Simulation summary

Task: estimate the r²SCAN+D3(BJ) result for 3R-tantalum disulfide (+1% biaxial strain in the (0001) plane).
Answer: lattice parameter a 3.352 Å, c 18.27 Å, mass density 6.866 g/cc, avg. NN distance rNN 2.474 Å, minimum distance from S to its nearest neighbors 2.473 Å and first-shell S bond distance (max.) 2.476 Å
Experiment gives unstrained TaS2 (2s, P63/mmc) a density of 6.93 g/cm³ (x-ray). Experiment gives unstrained TaS2 (3-layer polytype, R3m) a = 3.32, c = 17.94 Å (powder X-ray diffraction).

Q: What does r2SCAN meta-GGA give for Ag(Hg) (site 2 of 2) in orthorhombic CuHgSeBr (Pmma) (1 in 8)?
A: The lattice parameter a is 10.52 Å, the lattice parameter b is 4.148 Å, the c is 9.594 Å, the average of the 2 shortest interatomic distances from the doping site is 2.525 Å and the lattice volume change on a per-atom basis is 0.038 %.

Q: What does r2SCAN meta-GGA give for rhombohedral Ge5SSe2Te2 (R-3m) (at 1 GPa)?
A: The lattice parameter a is 4.026 Å, the c is 49.05 Å, the mass density is 5.848 g/cc, the avg. NN distance rNN is 2.823 Å, the minimum distance from Ge to its nearest neighbors is 2.739 Å and the first-shell Ge bond distance (max.) is 2.931 Å.

Task: estimate the r2SCAN meta-GGA result for an ultrathin sheet of W2S3Te.
Answer: lattice parameter a 3.274 Å, lattice parameter b 5.632 Å, avg. NN distance rNN 2.458 Å and thickness d from the bottommost to the topmost atom 3.493 Å

Q: What does r²SCAN+D3(BJ) give for C16F8I2 (P21/c) (at 6 GPa)?
A: The lattice parameter a is 11.70 Å, the lattice parameter b is 4.680 Å, the c is 12.57 Å, the mass density is 3.172 g/cc, the avg. NN distance rNN is 1.371 Å and the minimum distance from C to its nearest neighbors is 1.214 Å.
Measurements on C16F8I2 (P21/c) find a = 11.826, b = 5.078, c = 14.472 Å (single crystal, 123 K, single-crystal X-ray diffraction, on the paper's own axes).

Q: What does HSE06+D3 give for monoclinic Te2I (ditellurium iodide) (C2/m)?
A: The lattice parameter a is 14.87 Å, the lattice parameter b is 4.131 Å, the c is 8.584 Å, the mass density is 5.361 g/cc, the avg. NN distance rNN is 2.924 Å and the conventional unit-cell parameter β is 116.1 °.
When Te2I (Pnma) is measured, the density is 5.86 g/cm³ (single crystal, observed density, direct density measurement).

Task: estimate the r2SCAN meta-GGA result for orthorhombic V9Ti2Re (Cmmm) (+1% biaxial strain in the (010) plane).
Answer: lattice parameter a 4.294 Å, lattice parameter b 12.85 Å, c 6.095 Å, mass density 7.314 g/cc, avg. NN distance rNN 2.570 Å and minimum distance from V to its nearest neighbors 2.495 Å

Task: estimate the GGA-PBE result for monoclinic CoPS3 (cobalt phosphorus trisulfide) (C2/m).
Answer: lattice parameter a 5.784 Å, lattice parameter b 10.010 Å, c 7.501 Å and angle β between lattice vectors a and c 106.64 °
Measurements on it find a = 5.901 Å (on the paper's own axes).